DFT results

1. columbite-type SnO2: r2SCAN meta-GGA first-order pressure coefficient of the electronic gap 57.7 meV/GPa, calculated derivative of the band gap with respect to ln V -11.5 eV, calculated slope of the minimum direct gap vs. ln(V/V_0) -10.8 eV, bulk modulus 200 GPa [lab value: bulk modulus 199 GPa (powder, X-ray diffraction in a diamond anvil cell)]
2. Al4PAs2Sb in P-42m: r2SCAN meta-GGA (remark: without LO-TO splitting) ω_max(Γ) 399 1/cm
3. Pu2O2Cl5 in Cmmm: r2SCAN+U average volume per atom 26.8 Å^3/atom
4. Cr2P4O13 in P2_1/c: Boltzmann equation in r2SCAN+U proportion of κ_lat due to intermode phonon tunnelling at 600 K (Boltzmann transport, r²SCAN+U) 49.31 %, mean relative phonon linewidth at 600 K (BTE, r2SCAN+U) 3.89 %
5. MgMo2O7 in P2_1, free carriers (electrons): r2SCAN + spin-orbit coupling (remark: The electrons are so heavy that they may hop rather than move in bands, which the calculation assumes) Seebeck coefficient α for a doping density of 1e+18/cm³ at 300 K -711 uV/K, Seebeck coefficient α for a doping density of 1e+19/cm³ at 300 K -513 uV/K, Seebeck coefficient α for a doping density of 1e+20/cm³ at 300 K -316 uV/K, Seebeck coefficient α for a doping density of 1e+21/cm³ at 300 K -125 uV/K
6. NaNpO2(CO3) in Pmn2_1: r2SCAN meta-GGA vib. free energy (50 K) 84 meV/atom, vib. free energy (100 K) 81 meV/atom, vib. free energy (200 K) 69 meV/atom, vib. free energy (298 K) 49 meV/atom, vib. free energy (600 K) -44 meV/atom, vib. free energy (1000 K) -219 meV/atom
7. PaMo5O16 in P2: r2SCAN+U Mo–O nearest-neighbor distance 1.69 Å, Pa–O nearest-neighbor distance 2.08 Å
8. Sr2NiO3F in I4mm: HSE06 hybrid DFT calculated band gap in one spin channel 2.51 eV
9. KBOF2 in P2_1/c, antisite O on the F sublattice, reduced coordinates (0.42, 0.17, 0.68), position 4e: r2SCAN with HSE06 band edges (remark: further charges may be stable) E_ZPL (electron capture, initial charge 0) 4.88 eV, relaxation energy for electron capture in charge state 0 1.74 eV, average phonon energy for electron capture in charge state 0 92 meV, lower bound on the electron–phonon coupling strength (Huang–Rhys S) for electron capture at defect charge 0 18.9, classical barrier for electron capture by multiphonon emission at a center of charge 0 1.41 eV, E_em (radiative e⁻ capture, initial charge 0) 3.13 eV
10. Ba3ZnNb2O9 in P-3m1, Ba vacancy, 2d (1/3, 2/3, z) with z = 0.34: r2SCAN with HSE06 band edges (remark: further charges may be stable) E_ZPL (electron capture, initial charge +3) 3.41 eV, relaxation energy for electron capture in charge state +3 0.92 eV, average phonon energy for electron capture in charge state +3 85 meV, lower bound on the electron–phonon coupling strength (Huang–Rhys S) for electron capture at defect charge +3 10.9, classical barrier for electron capture by multiphonon emission at a center of charge +3 1.68 eV, E_em (radiative e⁻ capture, initial charge +3) 2.49 eV
11. EuV2O6 in C2/m: r2SCAN meta-GGA electric field gradient V_zz at V -3.62 ×10²¹ V/m², EFG asymmetry parameter η at the V site 0.60, magnitude of C_Q(V) 4.55 MHz, highest zero-field quadrupole resonance frequency of the V nuclei 0.938 MHz
12. Ba2Pt12Ga7 in P-6: r2SCAN meta-GGA plasma frequency 2.55 eV, rms band velocity at the Fermi level 3.32 ×10⁵ m/s, ρ_0λ product 26.9 ×10⁻¹⁶ Ω m², minimum plasma frequency 2.40 eV, Drude plasma energy (maximum over directions) 2.82 eV, ρ_0λ along the best axis 22.9 ×10⁻¹⁶ Ω m²
13. film of R-3m Ba3Nb2O8 (01-12) on P4mm BaTiO3 (100): r2SCAN+rVV10 with HSE06 band edges band offset VBM(Ba3Nb2O8) − VBM(BaTiO3) -0.629 eV, band offset CBM(Ba3Nb2O8) − CBM(BaTiO3) 2.28 eV
14. Ba3Sr4In4 in Immm: r2SCAN meta-GGA E_f -0.41 eV per atom
15. K2GeCl4F2 in C2/m: r2SCAN meta-GGA per-atom electron population of the occupied K(3p) states 6.0, normalized first moment of the occupied K 3p projected density of states about the VBM -11.37 eV, per-atom electron population of the occupied Ge(4s) states 0.9, normalized first moment of the occupied Ge 4s projected density of states about the VBM -8.45 eV, per-atom electron population of the occupied Ge(4p) states 1.0, normalized first moment of the occupied Ge 4p projected density of states about the VBM -4.14 eV
16. alpha-Al2O3 in R-3c, Ca on Al's site next to Ca on Al's site: r2SCAN meta-GGA (remark: the host may rearrange around Ca_Al–Ca_Al(+2); the host may rearrange around Ca_Al–Ca_Al(+1)) trap level E_t − E_v (2+/+) -0.25 eV